Calculated properties

formula & symmetry & case & theory & remark & result & measured \\
\hline
cubic In$_{7}$RhGeO$_{8}$ & No. 216 & - & r2SCAN+SOC & The undoped crystal's own electrons and holes change the coefficient by 10 μV/K or more up to 10¹⁹ per cm³ at 900 K, and the second set's often at heavier doping and lower temperature too. Those values hang on the gap, and on giving electrons and holes the same relaxation time. r2SCAN usually makes a gap too narrow. HSE06 gives these bands a gap of 1.66 eV; The holes are so heavy that they may hop rather than move in bands, which the calculation assumes & intrinsic carrier concentration at 900 K 2.3e+17 cm^-3 & - \\
monoclinic NbMn$_{2}$P$_{12}$ & No. 15 & - & DFT-r2SCAN & - & average volume per atom 14.9 Å^3/atom & - \\
rhombohedral ordered In$_{0.5}$Al$_{0.5}$N & No. 160 & ε$_{biax}$ = -1.5% in the (10$\bar{1}$0) plane & DFT-r2SCAN & - & cell parameter a 3.319 Å; length of lattice vector c 16.18 Å; crystal density 5.557 g/cm³; average nearest-neighbor distance 1.934 Å; d$_{min}$(In–first shell) 2.089 Å; maximum first-shell bond length around indium 2.159 Å & - \\
Mg2Pd & Fd-3m & - & DFT-r2SCAN & - & CIE L* 85; CIELAB red-green coordinate a* 2; CIELAB chroma C* 8 & - \\
orthorhombic W$_{3}$Cr$_{13}$ & No. 38 & - & DFT-r2SCAN & - & average Bader charge of W -0.57 e; average Bader charge of Cr 0.13 e & - \\
cubic copper nitride & - & [001], [110] shear strain component = +1.8% & DFT-HSE06 & - & calculated direct gap E$_{g}$,dir 1.687 eV; strain energy 0.319 meV per atom; τ$_{shear}$ 0.408 GPa & Cu3N (Pm-3m): smallest direct gap = 2.15 eV (film, deposited in pure N2 at 5.0 Pa, Tauc plot) \\
rocksalt scandium phosphide & - & - & DFT-r2SCAN & - & CIE L* 70; CIELAB red-green coordinate a* 0.00; colour coordinate b* 2; CIELAB chroma C* 2 & - \\
orthorhombic C$_{9}$H$_{7}$FN$_{2}$O & No. 19 & - & r2SCAN+rVV10 & - & C 2p electron count per atom (filled states) 2.7; barycentre of the filled part of the C 2p band referenced to the valence band edge E$_{v}$ -5.41 eV; H 1s electron count per atom (filled states) 0.6; barycentre of the filled part of the H 1s band referenced to the valence band edge E$_{v}$ -7.18 eV; O 2p electron count per atom (filled states) 4.7; barycentre of the filled part of the O 2p band referenced to the valence band edge E$_{v}$ -5.45 eV & - \\
rhombohedral ordered Zr$_{0.75}$Ti$_{0.25}$N & No. 166 & - & DFT-r2SCAN & - & rms displacement of Zr along c at 298 K 0.055 Å; Zr RMS displacement ⊥ c at 298 K 0.053 Å; rms displacement of Ti along c at 298 K 0.062 Å; Ti RMS displacement ⊥ c at 298 K 0.069 Å; rms displacement of N along c at 298 K 0.062 Å; N RMS displacement ⊥ c at 298 K 0.061 Å & - \\
orthorhombic Sc$_{6}$Ru$_{3}$Ir$_{2}$ & No. 71 & - & DFT-PBEsol & - & bulk modulus B$_{0}$ 138 GPa & - \\
monoclinic UHg$_3$Se$_2$Cl$_6$ & C2/m & - & DFT-HSE06 & - & calculated electronic band gap 2.35 eV & - \\
orthorhombic CsPb$_{2}$Cl$_{5}$(100) & No. 71 & t$_{film}$ = 6.5 Å & DFT-PBEsol & - & E$_{surf}$ 0.22 J/m² & - \\
orthorhombic La$_{3}$Pd$_{4}$Si$_{4}$ & No. 71 & - & DFT-r2SCAN & - & electron-phonon coupling parameter λ$_{ep}$ 0.73; relative contribution of the three lowest phonon branches to λ 22 %; T$_{c}$ 4.1 K; T$_{c}$^aniso 4.6 K; T$_{c}$^McMillan 4.5 K; superconducting transition temperature from the Allen–Dynes formula 4.7 K & electron–phonon coupling constant = 0.52 (polycrystal, by McMillan's formula, McMillan formula with mu* = 0.13), superconducting temperature = 2.15 K \\
L21 Ru$_{2}$FeSi & - & - & PBEsol+DMFT at 600 K with a fixed double counting, paramagnetic & - & E$_{g}$ (DMFT, paramagnetic) 0.0 eV; largest equal-time local moment ⟨m_z²⟩^(1/2) from dynamical mean-field theory (DMFT) 2.88 Bohr magnetons; maximum single-axis long-lived local moment of the paramagnetic phase from DMFT 2.68 Bohr magnetons & - \\
cubic lutetium oxide & No. 206 & $\mathrm{F_{O}}$ & r2SCAN with HSE06 band edges & further charges may be stable & unpaired electron count at charge +1 0.00; unpaired electron count at charge 0 1 & - \\
monoclinic Rh$_{2}$Ir$_{3}$Cu & No. 15 & Ir-193 Mossbauer data & DFT-r2SCAN & - & average Mössbauer isomer shift (IS) referenced to iridium metal 0.47 mm/s & - \\